DFT results

Q: What does HSE give for ordered Cd0.25Mg0.75O (Pmm2, #25)?
A: The theoretical bandgap energy is 3.29 eV.

Task: estimate the WC result for tetragonal BaWO4 (-3.6% strain along [001], no Poisson relaxation).
Answer: theoretical bandgap energy 4.68 eV

Q: What does G0W0 with spin-orbit coupling give for Li2Pb2S3 (R-3m, #166)?
A: The theoretical bandgap energy is 1.59 eV.

Task: estimate the HSE result for K2MnFeCl6 (I4/m, #87).
Answer: theoretical bandgap energy 3.66 eV

Q: What does r²SCAN give for Ca2Rh3CuSn4 (P-4m2, #115)?
A: The theoretical bandgap energy is 0.00 eV.

Task: estimate the r²SCAN result for SrSmGa3O7 (Cmm2, #35) (remark: 4f levels left out).
Answer: theoretical bandgap energy 3.92 eV

Task: estimate the HSE result for orthorhombic VIr (+2.4% strain along [010], no Poisson relaxation).
Answer: theoretical bandgap energy 0.00 eV

Q: What does HSE give for BaGa4O7 (Pmn21)?
A: The theoretical bandgap energy is 4.58 eV.

Task: estimate the r2SCAN+U result for LiMn3CrO8 (R3m, #160).
Answer: theoretical bandgap energy 1.34 eV

Q: What does HSE give for Pb2TeSe (R-3m)?
A: The theoretical bandgap energy is 0.94 eV.
In the lab, PbSe0.5Te0.5 (alloy, Fm-3m) shows a band gap of 0.3 eV (300 K, optical gap).

Q: What does HSE give for CrBiTe2 (R-3m, #166) (under an applied pressure of 3 GPa)?
A: The theoretical bandgap energy is 0.00 eV.

Q: What does sX-LDA give for BaSeCl (C2/m, #12)?
A: The theoretical bandgap energy is 2.45 eV.